Within PET-OMat-S+D3(BJ) (machine-learned potential), Y4C2SeS [R3m] (2 + 2 superlattice) is found to have a cell volume per atom of 19.2 Å3/atom.
Within r2SCAN+U, Cu3MgCo4O12 [Im-3, no. 204] is found to have a cell volume per atom of 8.7 Å3/atom.
TmScMn2C2 [P-4m2] was studied in r²SCAN, where its cell volume per atom equals 14.9 Å3/atom.
Fe2Ga3 [P-3m1, no. 164] was studied in r²SCAN, where its cell volume per atom equals 14.7 Å3/atom.
La2Pt2Zn3 [C2/m, no. 12] was studied in r²SCAN, where its cell volume per atom equals 20.8 Å3/atom.
Within r2SCAN+rVV10, C10H16B2Cl6P2 [Cmc21, no. 36] is found to have a cell volume per atom of 12.9 Å3/atom.
Within r2SCAN+rVV10, Cs2EuSnCl6 [Fm-3m] is found to have a cell volume per atom of 34.5 Å3/atom.
Li3CoH6 [C2/m, no. 12] was studied in r²SCAN, where its cell volume per atom equals 7.1 Å3/atom.
Zr2AlN MAX phase was studied in r²SCAN, where its cell volume per atom equals 16.4 Å3/atom.
Within r²SCAN, neptunium mononitride [P63mc, no. 186] is found to have a cell volume per atom of 19.1 Å3/atom.
Within r²SCAN, AuSc6S4 [Cmcm, no. 63] is found to have a cell volume per atom of 18.9 Å3/atom.
Experiment gives Ga2O3 (C2/m) a volume of 10.44 Å³/atom (273 K, diffraction). Within PBEsol, β-Ga2O3 [C2/m] is found to have a cell volume per atom of 10.6 Å3/atom.
CoNi3 [I4/mmm, no. 139] was studied in r²SCAN, where its cell volume per atom equals 10.6 Å3/atom.
Within r²SCAN, CoPdZn2 [P4/mmm, no. 123] is found to have a cell volume per atom of 13.2 Å3/atom.
Ba3As2O6 [R-3m, no. 166] was studied in r²SCAN, where its cell volume per atom equals 18.2 Å3/atom.
Sr4CoN3 [C2/m] was studied in r²SCAN, where its cell volume per atom equals 22.5 Å3/atom.